Laboratory data

formula & method & unit-cell volume \\
\hline
H4C2NO (Pnma, Z = 8, 296 K, diffraction) & experiment & 607 Å³, or 9.48 Å³ per atom \\
AgC4N3 (Ima2, 32 atoms per cell, single crystal, 100 K, single-crystal X-ray diffraction) & experiment & 495 Å³, or 15.47 Å³ per atom \\
BaMn2Bi2 (ThCr2Si2-type tetragonal, I4/mmm, Z = 2, 300 K, powder XRD) & experiment & 296.1 Å³, or 29.61 Å³ per atom \\
Ba2K2Te2O9 (6H-BaTiO3-type triple perovskite, P63/mmc, Z = 2, single crystal, 298 K, single-crystal X-ray diffraction) & experiment & 521.8 Å³, or 17.39 Å³ per atom \\
C12H5BrF4N2 (P-1, 48 atoms per cell, 150 K, diffraction) & experiment & 569 Å³, or 11.85 Å³ per atom \\
CsGeI3 (R3m, hexagonal axes, Z = 3, 293 K, diffraction) & experiment & 641.9 Å³, or 42.79 Å³ per atom \\
Ni (Fm-3m, 4 atoms per cell, ground state) & experiment & 43.24 Å³, or 10.81 Å³ per atom \\
Cs2KTbCl6 (elpasolite (cubic K2NaAlF6 type), Fm-3m, 40 atoms per cell, powder X-ray diffraction) & experiment & 1390 Å³, or 34.75 Å³ per atom \\